CaCu2S2 (R3m)
functional: hybrid DFT (HSE06)
volume: 21.6 Å³ per atom

ordered LiI0.5Cl0.5 (P-4m2)
functional: DFT (r2SCAN)
volume: 26.1 Å³ per atom

CdPd2F6 (I41/amd)
functional: DFT (r2SCAN)
volume: 15.8 Å³ per atom

La2CF (Fd-3m)
functional: DFT (r2SCAN)
volume: 19.6 Å³ per atom

NiRhAl2 (P4/mmm)
functional: DFT-LDA
volume: 12.1 Å³ per atom

Si
functional: DFT (PBEsol)
volume: 20.0 Å³ per atom
lab value: volume 20.02 Å³/atom (298 K, diffraction)

TlBiMo2O8 (I222)
functional: DFT (r2SCAN)
volume: 16.8 Å³ per atom

Mn4Co2Ga2C (I4/mmm)
functional: DFT (r2SCAN)
volume: 12.0 Å³ per atom

NaCl
functional: DFT (r2SCAN)
volume: 22.0 Å³ per atom
lab value: volume 21.99 Å³/atom (293 K, diffraction)

CsCd13 (Fm-3c)
functional: DFT (r2SCAN)
volume: 24.2 Å³ per atom

Th2N2Te (I4/mmm)
functional: hybrid DFT (HSE06)
volume: 21.9 Å³ per atom
lab value: volume 21.81 Å³/atom (diffraction)

CaO (P63/mmc)
functional: DFT (r2SCAN)
volume: 13.8 Å³ per atom
lab value: CaO (Fm-3m): volume 13.92 Å³/atom (300 K, diffraction)

TaWNbRu (F-43m)
functional: MACE-MPA-0 (machine-learned potential)
volume: 16.4 Å³ per atom

Ba8Mn13Pd3O40 (P2/m)
functional: r²SCAN+U
volume: 12.4 Å³ per atom

LiRhSn4 (I4/mcm)
functional: DFT (r2SCAN)
volume: 20.9 Å³ per atom
lab value: volume 20.55 Å³/atom (diffraction)

TeO3 (P6322)
functional: DFT (r2SCAN)
volume: 11.0 Å³ per atom
lab value: TeO3 (R-3c): volume 11.27 Å³/atom (diffraction)

La2Zn2I (P63/mmc)
functional: DFT (PBE)
volume: 28.7 Å³ per atom

Rb2AlB3O7 (P21/c)
functional: DFT (r2SCAN)
volume: 13.5 Å³ per atom

Sc2InN3 (I4/mmm), uniaxial [001] strain of -1.2%
functional: DFT (PBEsol)
volume: 11.6 Å³ per atom

NaMg2PBr2 (P-3m1)
functional: r²SCAN+rVV10
volume: 25.1 Å³ per atom

CrBO3 (R-3c)
functional: r²SCAN+U
volume: 8.7 Å³ per atom
lab value: volume 8.59 Å³/atom (diffraction)

PbHfO3 (Pnma)
functional: MACE-MPA-0 (machine-learned potential)
remark: doubtful
volume: 14.2 Å³ per atom
lab value: PbHfO3 (Pbam): volume 13.97 Å³/atom (diffraction)

Ba2CaZr2O7 (Cc)
functional: DFT (r2SCAN)
volume: 15.3 Å³ per atom

TiRhCoAl (P4mm)
functional: DFT (r2SCAN)
volume: 13.1 Å³ per atom

Rb3NiO4 (I-42m)
functional: DFT (r2SCAN)
volume: 20.9 Å³ per atom

pyrite-type RhSe2
functional: DFT (PBE)
volume: 18.9 Å³ per atom
lab value: volume 17.84 Å³/atom (diffraction)

BaMn2P2 (I4/mmm)
functional: r²SCAN+rVV10
volume: 20.9 Å³ per atom
lab value: volume 21.29 Å³/atom (diffraction)

Zr8P7 (Fm-3m)
functional: DFT (r2SCAN)
volume: 19.4 Å³ per atom

Y3Ir (Pnma)
functional: DFT (r2SCAN)
volume: 27.2 Å³ per atom

Fe3Ni5 (Pmm2), +0.5% biaxial strain in the (001) plane
functional: DFT (PBE)
volume: 11.3 Å³ per atom

Cu2CdTiSe4 (P-42m)
functional: r²SCAN+rVV10
volume: 23.7 Å³ per atom

SiTiN2 (P4/nmm)
functional: DFT (PBEsol)
volume: 8.8 Å³ per atom